Simulation summary

Task: estimate the DFT-HSE06 result for a neutral missing oxygen atom (VO) (next to 1 Fe) in FeSr2O3F (No. 107) (supercell size: 28 atoms).
Answer: computed maximum bandgap in the neighbourhood of the Fermi energy 1.398 eV, computed HOMO-LUMO energy gap ΔEHL 1.398 eV, cell spin magnetic moment 0.000 Bohr magnetons and maximum local spin moment 3.992 Bohr magnetons

Q: What does DFT-r2SCAN give for an ultrathin sheet of ordered Hf0.5Ti0.5S0.5Se1.5?
A: The computed maximum bandgap in the neighbourhood of the Fermi energy is 0.259 eV and the computed HOMO-LUMO energy gap ΔEHL is 0.259 eV.

Task: estimate the DFT-PBEsol result for a neutral missing oxygen atom (VO) (site 2 of 4) in ordered PbHf0.5Ti0.5O3 (No. 8) (supercell size: 30 atoms).
Answer: computed maximum bandgap in the neighbourhood of the Fermi energy 1.316 eV and computed HOMO-LUMO energy gap ΔEHL 0.763 eV

Task: estimate the DFT (LDA) result for OsCsNO3 (No. 62).
Answer: computed maximum bandgap in the neighbourhood of the Fermi energy 2.970 eV and computed HOMO-LUMO energy gap ΔEHL 2.970 eV

When YTaO4 (P2/c) is measured, the optical gap is 5.1 eV (at an unstated temperature, from absorption and luminescence, on a powder).
Task: estimate the BLYP result for M'-yttrium tantalate (No. 13).
Answer: computed maximum bandgap in the neighbourhood of the Fermi energy 4.155 eV and computed HOMO-LUMO energy gap ΔEHL 4.155 eV